| compound | space group | case | measured | functional | remark | result |
|---|---|---|---|---|---|---|
| cubic Ti2ReIr | Fm-3m | - | - | r²SCAN | - | cell volume per atom 14.8 Å^3/atom |
| BP, doped with 10^19.6 cm⁻³ Si, grown at 1100 °C with anion share 0 and 10^−1 bar of hydrogen, annealed at 700 °C | - | - | - | HSE (25% exact exchange, 33% in cubic BN) defect energies in mass action | in holes, at the solubility limit | doping limit in cm⁻³ (log10) 18.62 |
| PbSnO2Cl2 | Pc | sheet, 2 layers | - | rev-vdW-DF2 | - | energy of cleavage 0.17 J m⁻² |
| rock-salt strontium telluride | Fm-3m | - | - | GGA-PBEsol | - | Hill-averaged Poisson ratio 0.246; longitudinal sound velocity vl (polycrystalline) 3.619 km s⁻¹; speed of sound (shear waves, polycrystal) 2.099 km s⁻¹; Debye temperature from elastic wave velocities 209.7 K |
| orthorhombic BaBeO2 | Cmce | - | - | r²SCAN | - | cell volume per atom 13.0 Å^3/atom |
| cubic Ba2HfSnO6 | Fm-3m | carriers: electrons | - | a calculation of masses (PBEsol's bands fitted to HSE06's, without spin-orbit coupling) | - | HSE06 electron effective mass along the lightest direction 0.37 m0; me* (HSE06, heaviest direction) 0.37 m0; n-type DOS effective mass md* at the HSE06 level 0.36 m0; assured m*_DOS,e (HSE06) 0.36 m0; n-type Fermi surface complexity factor Nv*K* from HSE06 1.0; assured Fermi surface complexity factor for electrons from HSE06 1.0 |
| tetragonal Cu3SnS4 | - | - | - | r²SCAN | - | cell volume per atom 19.3 Å^3/atom |
| tetragonal Cs3LaI4Br2 | P-4 | - | - | r²SCAN | without LO-TO splitting | top zone-centre optical mode 156 1/cm |
| Co6H | C2/m | - | - | r²SCAN | - | ρ 8.72 g/cm^3; energy of cohesion 4.33 eV per atom; density of states at the Fermi level 0.60 per eV per atom |
| orthorhombic cesium dibromochloride | Pnma | - | - | r²SCAN+rVV10 | - | pressure coefficient of the mean refractive index 60.71 10⁻³ per GPa; highest photoelastic stress coefficient 155.7 per TPa; highest AO figure of merit for longitudinal acoustic waves 191.26 10⁻¹⁵ s³/kg; largest Brillouin scattering figure of merit n⁷p²/ρv 2010.4 10⁻⁹ m² s/kg |
| tetragonal cadmium indium telluride | I4/m | - | - | r²SCAN+rVV10 | - | static dielectric constant ε0 13.6 |
| tetragonal Mn4TlP3 | P4/mmm | - | - | r²SCAN | - | largest atom-resolved magnetic moment 3.72 Bohr magnetons; μ_0M_s 0.00 T; lowest energy among non-FM spin configurations, referenced to FM -269 meV per magnetic atom |
| rock-salt lanthanum phosphide | - | - | - | r²SCAN | - | DOS within ~0.4 eV of EF 0.136 states/eV per atom |
| monoclinic Li5Tm3Mg2N6 | C2/m | - | - | r²SCAN | 4f levels left out | calculated band-gap energy 2.66 eV |
| 3R-niobium disulphide | - | free-standing 2D crystal, 5-layer stack | - | PBE+D3(BJ) | - | energy of cleavage 0.58 J m⁻² |
| hexagonal-diamond germanium | P6_3/mmc | - | highest zone-centre phonon 299 cm⁻¹ (4-layer polytype, powder, Raman) | PET-OMAD-S (machine-learned potential) | without LO-TO splitting | top zone-centre optical mode 285 1/cm |
| monoclinic InGaSeTe | Cm | free-standing 2D crystal, 1L | - | PBE+D3(BJ) | - | conduction-band effective mass 0.19 m0 |
| rhombohedral WVC2 | R3m | - | - | MACE-MPA-0 (machine-learned potential) | - | cell volume per atom 11.8 Å^3/atom |
| rutile vanadium dioxide | - | (100) surface, 11.5 Å thick | - | r²SCAN | - | DOS within ~0.2 eV of EF 0.341 states/eV per atom; spin polarization near EF 100 %; highest spin moment of any atom 1.085 Bohr magnetons |
| rhombohedral LuYCl6 | R3 | - | - | r²SCAN0 | - | calculated band-gap energy 7.50 eV |
| zinc-blende ZnS | F-43m | +1% uniaxial strain parallel to [110] | unstrained ZnS (cubic, F-43m): static permittivity 8.2 (single crystal, free (constant stress)) | GGA-PBE | - | static dielectric constant ε0 9.4 |
| Si: silicon with 2 Si and 1 Sn added, structure 14bd44 | - | - | - | r²SCAN | - | relative energy (starting structure = 0) -2.12 eV |
| orthorhombic indium sesquioxide | Pbcn | (100) in-plane biaxial strain of -0.5% | unstrained In2O3 (Ia-3): electron mass 0.3 m_e (density-of-states) | GGA-PBE | - | conduction-band effective mass 0.13 m0 |
| cubic K2ZrMoO6 | Fm-3m | - | - | r²SCAN, of the electrons alone, at long wavelengths | - | refractive index 2.353; linear birefringence 0.000 |
| D022-TiGa3 | I4/mmm | - | - | r²SCAN | - | DOS within ~0.2 eV of EF 0.332 states/eV per atom; ⟨vF⟩ 6.022 10⁵ m/s; unscreened plasma energy averaged over polarisation directions 4.828 eV; ab-plane unscreened plasma frequency 4.993 eV; bare c-axis plasma frequency ωp,c 4.481 eV; ⟨ρλ⟩ (orientational average) 14.39 10⁻¹⁶ Ω m² |
| rhombohedral RaPb2Bi2Sb2 | R-3m | - | - | r²SCAN with spin-orbit coupling | - | E_inv (r2SCAN, negative for inverted bands) -0.93 eV |
| KBiMn2O6 | Ima2 | - | - | GGA-PBE | - | magnetic moment per atom 0.00 μ_B/atom |
| Ba2Mn2CuAlP4 | Pccm | transition: Néel | - | r²SCAN fit to orders | - | paramagnetic Curie temperature θp by total-energy mapping of magnetic orders -2548 K; spin-wave bandwidth (total-energy mapping method) 240 meV; magnon speed from a fit to the energies of magnetic configurations 29.4 km s⁻¹ |
| cubic double perovskite Ba2CaMoO6 | - | - | - | GGA-PBE | - | magnetic moment per atom 0.00 μ_B/atom |
| Co5F14 | C2 | - | - | r²SCAN | - | ρ 3.56 g/cm^3; formation energy with respect to competing phases 30 meV/atom; energy of cohesion 4.03 eV per atom |
| LiAlSi | P4/nmm | - | - | GGA-PBE | - | formation energy -0.15 eV per atom |
| monoclinic AgAsS2 | Cc | - | AgAsS2 (phase not stated): band gap 2.08 eV (295 K, indirect, polarization perpendicular to crystal axis, indirect absorption edge) | GGA-PBE | - | calculated band-gap energy 1.35 eV |